La3O3Se in C2/m, #12, (20-1) facet
functional: r²SCAN
surface energy per unit area: 0.50 J m-2

K4ThO4 in C2/m, #12, neutral vacancy on the K sublattice (5-fold site), 27 atoms per supercell, pure elements as reference
functional: BEEF-vdW
remark: doubtful: it includes the strain energy of another functional's geometry
E_form: 2.57 eV

TiVCr2N4 in Pmmm, at 2 GPa
functional: HSE
remark: doubtful
largest local magnetic moment (spin contribution): 2.721 Bohr magnetons

BaSb2 in P2_1/m, #11, p-type transport
functional: r2SCAN + spin-orbit coupling
remark: The undoped crystal's own electrons and holes change the coefficient by 10 μV/K or more up to 10²⁰ per cm³ at 300 K, up to 10²⁰ at 600 K and up to 10²⁰ at 900 K, and the second set's often at heavier doping and lower temperature too. Those values, of which some even have their sign reversed, hang on the overlap, and on giving electrons and holes the same relaxation time. r2SCAN can close a real gap. HSE06 gives these bands no gap
peak thermoelectric power factor per relaxation time at 300 K: 4.3 ×10¹⁰ W/(m K² s)
peak thermoelectric power factor per relaxation time at 600 K: 8.9 ×10¹⁰ W/(m K² s)
peak thermoelectric power factor per relaxation time at 900 K: 9.6 ×10¹⁰ W/(m K² s)

KNpPuBr6 in P-31c, #163
functional: r2SCAN+U
E_above_hull: 20 meV per atom
crystal density: 4.68 g/cm^3

zincite (ZnO), pair made of H in an interstitial position and a substitutional In impurity at the Zn site
functional: HSE
total magnetic moment in charge state +2: 0 Bohr magnetons
total magnetic moment in charge state 0: 0 Bohr magnetons

ZnNiF4 in C2/c, #15
functional: r2SCAN+U
average Bader volume of Zn: 8.8 Å3
average Bader volume of Ni: 8.9 Å3
average Bader volume of F: 12.1 Å3

KNpCl6 in R-3, #148
functional: r2SCAN+rVV10 shifted to the HSE06 gap
calculated onset energy in excess of the band gap E_g: 0.22 eV
lowest photon energy with direct absorption coefficient α_dir ≥ 10 μm⁻¹: 3.56 eV
α at 589 nm (direct transitions only): 0.00 per μm
maximum theoretical PV efficiency for a 0.5-micrometer-thick absorber (direct absorption only): 5.2 %

Ti4V2Ge3C3 in C2/c
functional: r²SCAN
main component V_zz of the EFG tensor at V: -0.78 ×10²¹ V/m²
η_Q(V): 0.81
V quadrupolar coupling constant C_Q (absolute value): 0.978 MHz
max. NQR freq. (V): 0.195 MHz

Gd2Be2GeO7 in P-42_1m, #113
functional: r²SCAN
θ_CW: -4.8 K
experimental value: Curie-Weiss temperature = -3.05 K (from a fit between 20 and 300 K, by magnetic susceptibility, on a powder)

ZrIrP in Pnma, #62, (100) facet, t_film = 16.2 Å
functional: vdW-DF-cx
remark: doubtful: it includes the strain energy of another functional's geometry
surface energy per unit area: 2.86 J m-2

CsK2CdCl5 in Immm, #71
functional: r2SCAN+rVV10
average partial charge on cesium by Bader partitioning: 0.88 e
average partial charge on potassium by Bader partitioning: 0.86 e
average partial charge on cadmium by Bader partitioning: 1.21 e
average partial charge on chlorine by Bader partitioning: -0.76 e

Si4GeSn3 in Cmm2, +4.5% biaxial strain in the (001) plane
functional: PET-MAD-S 1.6 (machine-learned potential)
lowest zone-centre optic mode frequency (negative when imaginary): 69.56 cm-1

CaLaV2O6 in Pm
functional: r2SCAN+U
nearest-neighbour bond length d(V–O): 1.87 Å
nearest-neighbour bond length d(Ca–O): 2.36 Å
nearest-neighbour bond length d(La–O): 2.39 Å

pseudo-hollandite RbCr5Se8, for T = 600 K
functional: r²SCAN
median mean free path (MFP) of heat-conducting phonons: 5.3 nm
v_median of heat-carrying phonons: 1.9 km s⁻¹
median phonon lifetime (heat-carrying modes): 3.0 ps

Ra3In2O5F2 in I4/mmm
functional: r²SCAN
E_above_hull: 0.0 meV per atom
E_coh: 4.80 eV/atom
crystal density: 8.12 g/cm^3
SOC-corrected formation energy: -2.706 eV/atom

BaPd2SnBi in P2_1/m, #11, (100) facet, Sn-terminated, with Pd beneath
functional: r2SCAN+rVV10
work function Φ: 3.79 eV

stack with a mixed oxide of lithium (50%) and magnesium (50%) between amorphous SiO2 and amorphous HfO2
functional: r²SCAN
remark: a learned potential made the glass
V_t shift: -0.678 V
additional thickness: 1.22 Å
(E − E_crystalline oxide) per cation: -0.302 eV

Cu2GaS3 in Imm2, #44
functional: r²SCAN
modulus of rigidity: 32.1 GPa
modulus of elasticity: 85.6 GPa
ν: 0.33
crystal density: 4.46 g/cm^3
incompressibility K: 85.8 GPa
universal anisotropy index A^U: 1.0

CuMg4O5 in Pnnm, (510) surface
functional: r2SCAN+U
surface ionization energy: 4.79 eV

In2GaTe3 in C2/m, #12
functional: HSE
calculated energy gap: 1.81 eV

HfSnPt2Se8 in P2/m, #10, -1.5% isotropic strain within the (001) plane
functional: r2SCAN+rVV10
V/N: 23.5 A^3/atom

AgHgSI in P2_12_12_1, #19
functional: r2SCAN+rVV10
high-frequency edge of the phonon DOS: 362 cm-1
highest longitudinal-optic mode frequency at the Brillouin zone centre: 362 cm-1
first moment of the normalized phonon density of states: 118 cm-1
Debye temperature from the first moment of the phonon density of states: 226 K
largest phonon band gap: 76 cm-1
zero-point energy: 22.0 meV per atom

Cr2Rh3Zn in Pmmm, #47
functional: r²SCAN
modulus of rigidity: 83.9 GPa
modulus of elasticity: 219 GPa
ν: 0.31
crystal density: 9.79 g/cm^3
incompressibility K: 190 GPa
universal anisotropy index A^U: 2.0